Simulation summary

optB88-vdW gives elpasolite K₂NaScF₆ a cell volume per atom of 15.0 Å³ per atom. When it is measured, the volume is 15.20 Å³/atom (diffraction). PBE predicts that SrYHg2 [Fm-3m] has a ΔEf of -0.48 eV atom⁻¹.